CuMgPt₂O₆ (space group Cmmm) by HSE06 => size of the largest magnetic moment inside any copper atomic sphere 0.68 μB
Fm-3m CoSi2(110) on Pbcn Mo2C(010) by r2SCAN+rVV10 => work of separation W_sep 4.10 J/m2, shortest interatomic distance across the interface 1.90 angstrom, interfacial contact potential 0.656 eV
SnSe₂O₆ (space group P2₁/c), (100) plane strained biaxially by -1.2% by PBEsol (remark: without LO-TO splitting) => highest-frequency Γ mode without LO–TO splitting 851 cm^-1
Na₃GaI₄ (space group I4/mmm), uniaxial strain ε = -1.5% along [110] by r2SCAN => energy relative to the unstrained structure 0.570 meV per atom, uniaxial stress σ (positive in tension) -0.334 GPa
Y₃Mg₂Au₄ (space group Amm2) by r2SCAN => second-order elastic constant C44 31.2 GPa, second-order elastic constant C55 36.7 GPa, second-order elastic constant C66 34.8 GPa
triiron aluminide (space group I4/mmm) by r2SCAN => bulk modulus K 153 GPa; vs measured: Fe3Al (Fm-3m): bulk modulus = 144 GPa (single crystal, single-crystal elastic constants)
film of monoclinic HfSe₃(001) on monoclinic Al₂O₃(100) by r2SCAN+rVV10 => work of separation W_sep 0.329 J/m2, shortest interatomic distance across the interface 3.25 angstrom, interface dipole -0.229 eV
Pr₂Rh₂Ge (space group C2/c) by r2SCAN => volume per atom 21.4 Å3/atom
Ti₂TaIr (space group Ama2) by r2SCAN => volume per atom 16.0 Å3/atom
half-Heusler TaRuSb, Se_Sb, in the growth environment that most promotes this defect by r2SCAN with HSE06 band edges (remark: further charges may be stable) => defect formation energy at mid-gap 1.19 eV
K₂SrF₄ (space group Pbam) by r2SCAN shifted to the HSE06 gap => long-wavelength limit of the optical refractive index n_∞ 1.40, electronic dielectric constant 1.96, 589 nm refractive index 1.41, optical birefringence (λ → ∞) 0.007, optical anisotropy Δn (589 nm) 0.007, Abbe number V_d 100
ZrNF (space group P21/c), at 300 K by r2SCAN => median speed of heat-carrying phonons along the lowest-κ direction 2.8 km/s, τ_median of heat carriers along the axis of smallest κ 6.6 ps
Ag2BeSnSe4 (space group I-4) by r2SCAN+rVV10 => beryllium electric field gradient (V_zz) 0.023 ×10²¹ V/m², asymmetry parameter η of the Be EFG tensor 0.00, absolute value of eQV_zz/h at the beryllium nucleus 0.030 MHz, highest Be NQR frequency 0.015 MHz, tin electric field gradient (V_zz) -1.00 ×10²¹ V/m², asymmetry parameter η of the Sn EFG tensor 0.00
(331) ZrIr₂ surface (space group Fd3̄m), terminated by Ir over Zr and, on the other side, terminated by Zr over 3 Ir by r2SCAN => avg. surface energy γ_s 2.28 J/m2, mean tensile surface stress τ (in-plane average) 2.3 N/m
Ni3AlO6 (space group P-3m1) by HSE06 => theoretical bandgap E_g for a single spin orientation 3.68 eV
Y₄Ir₇Ga₆ (space group Im3̄m) by r2SCAN => gallium 4p occupation number per atom 2.2, occupied Ga 4p band center relative to the Fermi level -2.98 eV
CN₆O (space group Pnma), pressurized to 1 GPa by HSE06+D3(BJ) => theoretical VBM–CBM gap 4.77 eV
K2LiAlH6 (space group R-3m), holes by r2SCAN+SOC => thermoelectric power (TEP) at 900 K with doping of 1e+18 per cubic centimetre 722 μV/K, thermoelectric power (TEP) at 900 K with doping of 1e+19 per cubic centimetre 524 μV/K, thermoelectric power (TEP) at 900 K with doping of 1e+20 per cubic centimetre 328 μV/K, thermoelectric power (TEP) at 900 K with doping of 1e+21 per cubic centimetre 144 μV/K
TaPd (space group P4/mmm), Vac_Pd×, 32-atom supercell by HSE06 => N(E) within ~0.4 eV of E_F 0.609 states/eV per atom
NbWC₂ (space group Pmm2), uniaxial strain ε = +3% along [100] by r2SCAN => cell parameter a 2.937 angstrom, b 8.930 angstrom, lattice parameter c 5.128 angstrom, calculated density 11.14 g/cm^3, mean NN distance 2.236 angstrom, minimum first-shell coordination distance d_min of W 2.218 angstrom
CaMg₄Ir (space group Pmma) by r2SCAN => imaginary dielectric function ε_2 (interband only) at 3 eV 8.9, imaginary dielectric function ε_2 (interband only) at 5 eV 3.7
silicon-I, (As_Si + Sb_Si) complex by HSE06 => trap level E_t − E_v (+2/+1) 0.79 eV, trap depth E_c − E_t (+2/+1) 0.36 eV, trap level E_t − E_v (+1/0) 0.84 eV, trap depth E_c − E_t (+1/0) 0.30 eV
RhZn₃ (space group I4/mmm) by r2SCAN (remark: metallic, and in good metals electrons carry most of the heat) => K/G 2.60, compressional wave velocity 4.97 km/s, S-wave velocity V_S 2.51 km/s, average sound velocity 2.81 km/s, Debye temperature θ_D 352 K, minimum lattice thermal conductivity 0.98 W/m·K
zinc oxide (space group P3m1) by r2SCAN => theoretical nonpolar reference bandgap 1.21 eV